Formula, Space group, System, Method, Remark, Result, measured
α-quartz silicon(IV) oxide, -, Ge_Si–S_O center, HSE06, -, net spin magnetic moment m_s at defect charge +1 1 μ_B; net spin magnetic moment m_s at defect charge 0 0 μ_B; net spin magnetic moment m_s at defect charge -1 1 μ_B, -
cubic ZnMo6Si, #200, -, r2SCAN, "metallic, and in good metals electrons carry most of the heat", "κ_e (Wiedemann–Franz, 300 K) 33 W m-1 K-1; ratio of bulk to shear moduli (K/G) 1.90; longitudinal speed of sound 6.75 km s⁻¹; transverse speed of sound 3.76 km s⁻¹; average sound velocity 4.18 km s⁻¹; θ_D 508 K; κ_ph,min 1.3 W m-1 K-1", -
amorphous Ta59Ge41 oxide, -, -, r2SCAN with HSE06's shift, a learned potential made the glass, calculated optical band gap E_g from the Tauc plot 4.886 eV; refractive index at a wavelength of 633 nm 1.932, -
monoclinic ZnFe3, #10, -, r2SCAN + spin-orbit coupling, -, magnetic hardness parameter κ 0.18; spin magnetisation 1.85 T, -
trigonal Cd2BeSe3, #156, -, HLE17, -, hole conductivity effective mass (directional harmonic mean) 0.472 mₑ, -
orthorhombic C6H4F3N, #19, -, r2SCAN+rVV10, -, effective mass of holes in the a direction 3.3 mₑ, -
A-lanthanum sesquioxide, -, Sr_La–V_O center, r2SCAN, -, ε(+/0) − E_v 3.17 eV; ε(0/−) − E_v 3.69 eV; ε(−/3−) − E_v 4.32 eV, -
Li2SrPbBr6, R3, -, r2SCAN+rVV10, -, ab-plane effective electron mass 0.98 mₑ; effective electron mass in the c direction 0.86 mₑ, -
BaCaGa4, Immm, -, r2SCAN, -, V/N 26.2 Å^3/atom, -
orthorhombic La4ON3, #65, -, r2SCAN, -, N(E_F) 0.20 per eV per atom, -
Mo(110) on SnO(001) (litharge structure), -, -, r2SCAN+rVV10, this method failed a lab check: a work of adhesion's change between two substrates, work of separation 1.71 J/m²; W_ad (capped at 2γ_metal) 1.71 J/m²; contact angle θ 119 degrees, -
trigonal Al8La3Sr, #156, -, HSEsol, -, mean density of states in a window of roughly ±0.4 eV centred on E_F 0.510 states/eV per atom, -
monoclinic Sc2TbLi3Se6, #12, -, HSE06, 4f levels left out, calculated bandgap 2.15 eV, -
triclinic Ga2O5P, #2, -, r2SCAN, -, electron effective mass at 10° from the b axis 0.70 mₑ; effective mass of electrons at an angle of 7° to the crystallographic a axis 0.92 mₑ; electron effective mass at 9° from the normal to the ab plane 3.8 mₑ, -
rhombohedral Zn16CuSc2, #160, -, r2SCAN, -, "abs. cross section per particle volume (small sphere in water, 400–700 nm) 10 μm²/μm³; abs. cross section per particle volume (small sphere in water, 700–1350 nm) 5.2 μm²/μm³", -
MgTiIrZn, F-43m, -, r2SCAN, "metallic, and in good metals electrons carry most of the heat", "κ_e (Wiedemann–Franz, 300 K) 19 W m-1 K-1; ratio of bulk to shear moduli (K/G) 2.77; longitudinal speed of sound 4.90 km s⁻¹; transverse speed of sound 2.42 km s⁻¹; average sound velocity 2.71 km s⁻¹; θ_D 327 K; κ_ph,min 0.89 W m-1 K-1", -
orthorhombic lanthanum copper oxide (La2CuO4), #64, -, r2SCAN, -, V/N 13.6 Å^3/atom, volume = 13.58 Å³/atom (diffraction)
rhombohedral ZnCdSSe, #160, on the lattice of MgZnSSe, LDA, -, calculated bandgap 1.07 eV, "Cd0.5Zn0.5S0.5Se0.5 (wurtzite, P63mc): band gap = 2.43 eV (film, 300 K, optical transmission)"
La4BiTe2S, P2/m, -, r2SCAN+rVV10, -, B_0 62 GPa, -
orthorhombic zinc silicon diphosphide (ZnSiP2), #39, -, r2SCAN, -, calculated bandgap 0.43 eV, "ZnSiP2 (chalcopyrite, I-42d): band gap = 2.07 eV (298 K, pseudodirect, possibly indirect)"
hexagonal In6Ag4Ba, #187, -, r2SCAN, -, resistivity–mean free path product along the worst axis 22.5 ×10⁻¹⁶ Ω m², -
tetragonal Al2Cu5Mg, #123, -, r2SCAN, -, ħω_p 8.04 eV; root-mean-square Fermi velocity 11.7 ×10⁵ m/s; resistivity–mean free path product (ρλ) 8.99 ×10⁻¹⁶ Ω m²; minimum plasma frequency 7.75 eV; largest intraband plasma frequency 8.18 eV; product of bulk resistivity and mean free path (ρ_0λ) along the optimal axis 8.65 ×10⁻¹⁶ Ω m², -
monoclinic BiPt3SbSe2, #12, -, r2SCAN, -, shortest Pt–Se bond length 2.46 angstrom; shortest Pt–Sb bond length 2.63 angstrom; shortest Pt–Bi bond length 2.87 angstrom, -
CaTi(BO3)2, R-3, at 300 K, r2SCAN, -, "phononic part of the thermal conductivity 8.9 W m-1 K-1; lattice thermal conductivity without isotope scattering 9.0 W m-1 K-1; κ_L at 100 nm grain size 6.5 W m-1 K-1; thermal diffusivity of the lattice 3.6 mm²/s; heat capacity at constant volume (C_v) 2.51 MJ/(m³ K); anharmonic linewidth/frequency (heat-capacity-weighted, %) 1.5", -
Ni6SiSb, P4/mmm, -, r2SCAN, -, mean density of states in a window of roughly ±0.4 eV centred on E_F 0.629 states/eV per atom, -
hexagonal Ag2Ba2SbP, #187, at 300 K, r2SCAN+rVV10, "These force constants put the top of the spectrum at 240 cm⁻¹, where frozen waves give 228, so the fit is doubtful", phonon frequency at which cumulative κ_lat reaches 50% of the total 46 cm^-1; phonon frequency at which cumulative κ_lat reaches 90% of the total 94 cm^-1, -
P-phase copper(I) tetrathiomolybdate, -, -, r2SCAN+rVV10 and r2SCAN, -, averaged LO-phonon energy E_LO 45 meV, -
a-Hf0.58Sc0.23Si0.14Al0.05OxNy (N/(N+O) = 0.5), -, -, r2SCAN+rVV10, a learned potential made the glass, harmonic specific heat at 100 K 0.126 kJ/(kg K); harmonic specific heat at 150 K 0.191 kJ/(kg K); harmonic specific heat at 200 K 0.244 kJ/(kg K); harmonic specific heat at 250 K 0.285 kJ/(kg K); harmonic specific heat at 300 K 0.317 kJ/(kg K); harmonic specific heat at 400 K 0.358 kJ/(kg K), -
ScSbS3, P21/m, (001) surface, band alignment in G0W0 (on r2SCAN's bands), -, "IP (G0W0, most stable surface) 6.33 eV; surface G0W0 electron affinity 4.63 eV", -
monoclinic CoNb2P6O21, #14, -, r2SCAN+U, -, Co 3d orbital occupancy per atom 7.1; centre of gravity of the occupied Co 3d states with respect to the top of the valence band -1.98 eV; Nb 4d orbital occupancy per atom 2.5; centre of gravity of the occupied Nb 4d states with respect to the top of the valence band -6.36 eV; P 3p orbital occupancy per atom 1.0; centre of gravity of the occupied P 3p states with respect to the top of the valence band -6.82 eV, -
monoclinic Al2Cs2As2S, #12, at 2 GPa, B3LYP, -, calculated bandgap 2.76 eV, -
triclinic Ba7AgB6O18, #2, -, r2SCAN, -, opposite-spin valence band edge below the VBM 0.20 eV; absolute difference between majority- and minority-spin CBM energies 0.52 eV, -